DFT results

formula & symmetry & case & method & remark & result & lab value \\
\hline
D022 Al3Ti & - & -1% axial strain in the [110] direction & PBE & - & volume 16 Å³ per atom & - \\
ScTlCs2I6 & No. 225 & - & r²SCAN, averaged at 300 K & - & mean hole mass 1.295 mₑ & - \\
NiFe3Zr2 & No. 166 & - & r2SCAN & - & density 7.80 g/cm³; energy above competing phases 50 meV/atom; cohesive energy 5.22 eV/atom; states at Fermi level 0.65 per eV per atom & - \\
Th2CN4 & No. 2 & - & HSE06 & - & calculated least direct gap 3.23 eV & - \\
Pb & No. 225 & - & PBEsol & - & volume 30 Å³ per atom & volume 30.32 Å³/atom (diffraction) \\
Zr2PbBaO6 & No. 123 & - & HSE06 & - & calculated least direct gap 4.73 eV & - \\
Fe2BrF5 & No. 125 & - & r²SCAN+rVV10 & - & largest atomic moment 3.89 μB; magnetisation 0.00 T; lead of parallel spins over the best other order -225.2 meV per magnetic atom & - \\
V2Cs3Br9 & No. 164 & - & r²SCAN+U+rVV10 & - & density 4.54 g/cm³; energy above competing phases 37 meV/atom & - \\
Pt2LaSi2 & No. 129 & - & r2SCAN & - & density 10.62 g/cm³; cohesive energy 6.11 eV/atom; states at Fermi level 0.49 per eV per atom & - \\
behierite (TaBO4) & - & - & HSE06 & - & calculated least direct gap 5.29 eV; calculated band gap with spin-orbit coupling 5.25 eV & - \\
Sr3PbO4 & Pm-3m & - & r2SCAN & - & mean electron mass 0.49 electron masses & - \\
AlB2-type YB2 & P6/mmm & - & r2SCAN & - & elastic constant C33 354.7 GPa; elastic constant C44 168.0 GPa; Drude plasma energy (mean over directions) 5.211 eV; Drude plasma energy (in the basal plane) 5.403 eV; Drude plasma energy (along c) 4.803 eV; resistivity times mean free path, ρλ (mean over directions) 12.24 10⁻¹⁶ Ω m² & - \\
MoSeS & No. 164 & As_S (site 1 of 2), 1 of 12 replaced & LDA & - & substitution energy 1.9 eV & - \\
TaRhCo2 & P4/mmm & - & RPBE & - & density of states within about 0.2 eV of the Fermi level 0.941 states/eV per atom; mean Fermi velocity 2.839 10⁵ m/s & - \\
BiTbTe3 & No. 166 & - & derived from perturbation theory for the dielectric response (r²SCAN) & - & largest principal refractive index 4.03; mean Born charge of Bi 5.24 e & - \\
Fe4PrB4 & No. 86 & - & PBE & 4f moments left out & net moment 0.1 μB per atom & - \\